Calculated properties

| Formula | Symmetry | System | Theory | Remark | Result | experimental value |
|---|---|---|---|---|---|---|
| triclinic Mn4Fe3Ga2 | P-1, triclinic | - | r²SCAN | - | elastic constant (C44) 50.9 GPa; elastic constant (C55) 58.3 GPa; elastic constant (C66) 44.0 GPa; elastic constant (C14) 35.5 GPa; elastic constant (C15) 4.6 GPa; elastic constant (C16) -1.7 GPa | - |
| monoclinic KSbP2Se6 | P21, monoclinic | - | r²SCAN+rVV10 | - | shear modulus 9.7 GPa; Young's modulus 24.8 GPa; Poisson ratio 0.28; density 4.21 g/cm³; hydrostatic bulk modulus 18.3 GPa; universal anisotropy index 1.4 | - |
| tetragonal YNbO4 | I41/amd, tetragonal | under +3% shear between [100] and [001] | GGA-PBEsol | - | energy relative to the unstrained cell 1.226 meV/atom; shear stress 0.905 GPa | - |
| trigonal Pt4S2Se5Te | P3m1, trigonal | - | HSE06+D3(BJ) | doubtful: it relaxed to a cell whose proportions differ from the given one's by over 8% | computed band gap 0.00 eV | - |
| Cu2Ga2Te3Se | C2 | - | r²SCAN+rVV10 | - | band centre from the valence band top (filled shells, Te 5s) -11.87 eV; electrons per atom (filled shells, Te 5p) 4.4; band centre from the valence band top (filled shells, Te 5p) -3.40 eV; electrons per atom (filled shells, Se 4p) 4.6; band centre from the valence band top (filled shells, Se 4p) -4.05 eV | - |
| monoclinic NpSbBr6 | C2, monoclinic | - | r²SCAN+rVV10 shifted to the HSE06 gap | - | refractive index at 589 nm (nearly perpendicular to the ab plane) 2.07; refractive index at 589 nm (at 30° from a) 2.14; refractive index at 589 nm (at 30° from b) 2.17 | - |
| trigonal ordered Mg0.5Zn0.5O | P3m1, trigonal | vacant O site (Va_O), site 1a: 0 0 0.61 | DD-RSH-CAM | further charges may be stable | transition level above valence band (+2/+1) 3.39 eV; transition level below conduction band (+2/+1) 2.04 eV; transition level above valence band (+1/0) 3.43 eV; transition level below conduction band (+1/0) 2.00 eV | - |
| blue gold (AuIn2) | - | +0.75% strain applied along the [111] axis | r²SCAN+SOC | - | volume 23.5 Å³/atom | unstrained AuIn2 (Fm-3m): volume 22.91 Å³/atom (diffraction) |